Simulation summary

At the DFT-HSE06 level, Al2GeS (space group I-42d) shows a cell parameter a of 5.571 Å, a unit cell dimension c of 11.33 Å, a mass per unit volume of 2.998 g/cc, an average distance from each atom to its closest neighbor of 2.426 Å, a shortest center-to-vertex distance in the Ge coordination polyhedron of 2.426 Å and a longest Ge–neighbour distance in the first coordination sphere of 2.426 Å.
At the DFT-r2SCAN level, a (001)-oriented surface of tetragonal Cu₃AlSe₄ (space group I4̄2m) (a half layer of Cu termination above 2 Se) shows a surface energy γ of 0.53 J m⁻².
At the DFT-r2SCAN level, the Bi 4f level in half-Heusler HfRhBi (reference: bismuth, in space group 166) shows a core-electron binding energy (CEBE) measured from the VB top of 156.89 eV, a core-level binding energy shift of -0.11 eV, an initial-state contribution to the binding energy shift of -0.23 eV and a final-state contribution to the CLS of 0.13 eV.
According to r2SCAN+SOC, Ge3Se2S (space group C2/m) (remark: The undoped crystal's own electrons and holes change the coefficient by 10 μV/K or more up to 10¹⁸ per cm³ at 300 K, up to 10¹⁹ at 600 K and up to 10¹⁹ at 900 K, and the second set's often at heavier doping and lower temperature too. Those values hang on the overlap, and on giving electrons and holes the same relaxation time. r2SCAN can close a real gap. HSE06 gives these bands a gap of 0.15 eV) has an undoped electrical conductivity normalised by relaxation time τ (third principal axis, 300 K) of 0.80 ×10¹⁸ per Ω m s, an undoped electrical conductivity normalised by relaxation time τ (third principal axis, 600 K) of 2.9 ×10¹⁸ per Ω m s and an undoped electrical conductivity normalised by relaxation time τ (third principal axis, 900 K) of 6.5 ×10¹⁸ per Ω m s.
At the r2SCAN+D3(BJ) level, monoclinic HfSnS₄ (space group Cm) shows a volume of 22.8 Å3/atom.
At the r2SCAN+rVV10 level, a NiSb₂(010)/TiO₂(101) (I4₁/amd) stack shows a shortest interatomic distance across the interface of 3.12 Å and an interface dipole potential step ΔV of -0.69 eV.
At the DFT-PBEsol level, tetragonal NpSn₃ (space group P4/mmm) (biaxially strained by +1.5% in the (100) plane) shows a volume of 24.2 Å3/atom. As measured, unstrained NpSn3 (Pm-3m) has a volume of 24.77 Å³/atom (diffraction).
At the DFT-r2SCAN level, cubic BaSrPd₄ (space group F4̄3m) shows a bulk modulus K of 85 GPa.